When SiGe (P-6m2) (+1.2% biaxial strain in the (0001) plane) is calculated with DFT (PBEsol), the second-order elastic constant C33 is 181.5 GPa, the second-order elastic constant C44 is 43.46 GPa, the E_strain is 3.568 meV/atom, the average in-plane stress (tensile positive) is 2.279 GPa, the νH is 0.204 and the aggregate compressional wave velocity VP is 6.179 km/s.
We ran DFT (PBEsol) on AlB2-type LuB2 (P6/mmm) and found that its second-order elastic constant C33 is 361.2 GPa, its second-order elastic constant C44 is 189.6 GPa, its νH is 0.131, its aggregate compressional wave velocity VP is 6.590 km/s, its vt (polycrystal) is 4.293 km/s and its Debye temperature ΘD from the average sound velocity is 631.6 K.
In the lab, ZrSiO4 (I41/amd) shows a C33 of 489.3 GPa (zircon, single crystal, 298 K, nonmetamict), a C44 of 113.6 GPa (ultrasonic pulse superposition and phase comparison), a Poisson's ratio of 0.25 (zircon, 298 K), a longitudinal speed of sound of 8.935 km/s (zircon, single crystal, 298 K, Hill average from single-crystal elastic constants, ultrasonic pulse), a transverse speed of sound of 4.828 km/s (zircon, single crystal, 298 K, Hill average from single-crystal elastic constants, ultrasonic pulse) and a Debye temperature of 725 K (zircon, from elastic constants set iii). We ran DFT (LDA) on ZrSiO4 (I41/amd) and found that its second-order elastic constant C33 is 491.8 GPa, its second-order elastic constant C44 is 108.5 GPa, its νH is 0.304, its aggregate compressional wave velocity VP is 8.918 km/s, its vt (polycrystal) is 4.736 km/s and its Debye temperature ΘD from the average sound velocity is 715.8 K.
As measured, unstrained GeTe (R3m) has a Poisson's ratio of 0.27 (resonant ultrasound spectroscopy at room temperature) and a longitudinal speed of sound of 3437 m/s. When rhombohedral germanium telluride (-1% biaxial strain in the (0001) plane) is calculated with DFT (PBEsol), the second-order elastic constant C33 is 56.53 GPa, the second-order elastic constant C44 is 45.59 GPa, the E_strain is 1.728 meV/atom, the average in-plane stress (tensile positive) is -1.053 GPa, the νH is 0.196 and the aggregate compressional wave velocity VP is 3.792 km/s.